First-principles data

crystal & space group & case & functional & calculated bandgap [eV] & experiment \\
\hline
Na2SrPbF6 & R3 & - & DFT-HSE06 & 6.16 & - \\
orthorhombic LaCu & Pnma & non-spin-polarized & DFT-r2SCAN & 0.00 & - \\
monoclinic Na₂In₂SnSe₆ & C2/m & - & DFT-HSE06 & 1.56 & - \\
trigonal Ti₉In₂GaN₃ & P3̄m1 & - & DFT-PBEsol & 0.00 & - \\
monoclinic Rb₂Sr₂IrO₆ & C2/m & - & DFT-HSE06 & 2.36 & - \\
tetragonal K₂SrHfH₈ & I4̄ & - & DFT-r2SCAN & 2.59 & - \\
orthorhombic CaMgOS & Pca2₁ & - & DFT-HSE06 & 4.12 & - \\
C6H4F8N2O6 & P-1 & -0.8% biaxial strain in the (100) plane & evGW@r2SCAN & 10.34 & - \\
orthorhombic PtAu₅Cu₆ & Immm & - & DFT-PBEsol & 0.00 & - \\
trigonal InGa₅P₃Sb₃ & P3m1 & using the InAl₅P₃Sb₃ cell parameters & r2SCAN-L & 0.00 & - \\
triclinic C₁₆H₁₁Cl₂NO₄ & P1̄ & - & DFT-HSE06 & 3.69 & - \\
tetragonal AgGaTe₂ & I4̄2d & -1.5% strain applied along the [110] axis & GW (G0W0 from HSE06) & 1.44 & unstrained AgGaTe2 (I-42d): band gap 1.32 eV \\